{"formula": "B1 columbium carbide", "case": "at 1.5 GPa", "xc": "DFT-PBEsol", "ρ(300 K) [micro-ohm cm]": 17.5, "measured": "NbC (Fm-3m) at ambient pressure: resistivity 20 μΩ cm"}
{"formula": "antimonyl bromide", "sg": "No. 31", "xc": "r2SCAN+rVV10", "net magnetization [Bohr magnetons per atom]": 0.00}
{"formula": "Ca3O2CN2", "sg": "No. 164", "xc": "a hybrid's calculation of manganese's light (HSE06 ΔSCF on r2SCAN+U's structure, scaled to measurement)", "Eem(Mn²⁺) [eV]": 1.91}
{"formula": "SnZr2O6", "sg": "No. 12", "xc": "r2SCAN+rVV10", "volume [Å^3/atom]": 12.4}
{"formula": "AgSe", "sg": "No. 194", "xc": "DFT (r2SCAN)", "volume [Å^3/atom]": 20.8}
{"formula": "Zr3Cu4Ge4", "sg": "Immm", "xc": "DFT-PBE", "E_f [eV per atom]": -0.48}
{"formula": "hcp Y", "sg": "P63/mmc", "case": "+1.5% biaxial strain in the (0001) plane, other dimensions held", "xc": "DFT-PBEsol", "electronic DOS in a window of about ±0.2 eV centered on the Fermi energy [states/eV per atom]": 1.930, "avg. Fermi velocity vF [10⁵ m/s]": 2.661, "direction-averaged Drude plasma frequency [eV]": 4.049, "in-plane Drude plasma frequency [eV]": 3.378, "Drude plasma energy ħω_p along the c axis [eV]": 5.133, "orientation-averaged ρλ product [10⁻¹⁶ Ω m²]": 10.30}
{"formula": "InHg2LiTe4", "sg": "No. 121", "xc": "DFT-PBEsol", "E_f [eV per atom]": -0.36}